Simulation summary

[r²SCAN + spin-orbit coupling] platinic bromide (PtBr4) (P2/c): r2SCAN band gap with spin-orbit coupling = 1.01 eV
[r²SCAN + spin-orbit coupling] Cu2MgSiSeS3 (Cm): r2SCAN band gap with spin-orbit coupling = 1.88 eV
[r²SCAN + spin-orbit coupling] orthorhombic barium metaniobate (C222_1): r2SCAN band gap with spin-orbit coupling = 3.43 eV [experimental value: band gap 3.84 eV (powder, diffuse reflectance)]
[r²SCAN + spin-orbit coupling] AgGaSnTe4 (I-4): r2SCAN band gap with spin-orbit coupling = 0.59 eV